## Ca3Al2O6 (space group I4/mmm), (001) surface, ending in O over Ca
r²SCAN results
O surface-atom displacement along the outward normal, referenced to the slab center: 0.00 Å

## tetragonal Na4OBr2 (space group I4/mmm, No. 139)
optPBE-vdW results
cell volume per atom: 22 A^3/atom
expt.: volume = 21.77 Å³/atom (diffraction)

## LiAl2PN4 (space group I-42m)
r²SCAN results
energy above the convex hull: 3 meV atom⁻¹
cohesive energy: 5.21 eV/atom
mass density: 3.13 g/cm3

## orthorhombic Si2CN4 (space group Aea2, No. 41), C-site Zr, chemical potentials set by the host's decomposition products
r2SCAN with HSE06 band edges results
remark: further charges may be stable
defect formation energy ΔH_D,q (q = +2, E_F = E_V): 1.99 eV
defect formation energy ΔH_D,q (q = +1, E_F = E_V): 2.42 eV
defect formation energy ΔH_D,q (q = 0, E_F = E_V): 4.32 eV

## rhombohedral Ho3PmLi4Te8 (space group R-3m, No. 166)
r2SCAN+rVV10 results
remark: 4f levels left out
energy above the convex hull: 0.0 meV atom⁻¹
mass density: 6.15 g/cm3
SOC-corrected formation energy: -1.505 eV/atom

## triclinic C15H9Cl2NO3 (space group P-1, No. 2)
HSE06 results
theoretical bandgap energy: 2.7 eV

## (010)-oriented monoclinic S2N2 surface (space group P21/c, No. 14)
r2SCAN+rVV10 results
γ_surf: 0.2 J m⁻²

## tetragonal BeZn3Te4 (space group I-42m, No. 121), negative charge carriers (e⁻)
r2SCAN with spin–orbit coupling results
S (300 K, doping 1e+18 cm⁻³): -436 μV/K
S (300 K, doping 1e+19 cm⁻³): -255 μV/K
S (300 K, doping 1e+20 cm⁻³): -132 μV/K
S (300 K, doping 1e+21 cm⁻³): -56 μV/K

## orthorhombic AuY4Te3 (space group Cmmm, No. 65)
r2SCAN+rVV10 results
elastic stiffness C11: 103 GPa
elastic stiffness C12: 24.0 GPa
elastic stiffness C13: 66.6 GPa
elastic stiffness C22: 139 GPa
elastic stiffness C23: 19.3 GPa
elastic stiffness C33: 107 GPa

## orthorhombic TaInO4 (space group Cmcm, No. 63), -2.4% isotropic strain within the (001) plane
HSE06 results
maximum first-shell bond length around tantalum: 1.882 Å
strain perpendicular to the (001) plane: 1.979 %

## tetragonal Cu2NiSi (space group I-4m2, No. 119), neutral Cu vacancy (site 2 of 2), supercell size: 32 atoms
r2SCAN+rVV10 results
density of electronic states g(E) within roughly 0.4 eV on either side of the Fermi level: 0.421 states/eV per atom

## cubic Zn8Se7S (space group F-43m, No. 216)
r²SCAN results
theoretical bandgap energy: 1.9 eV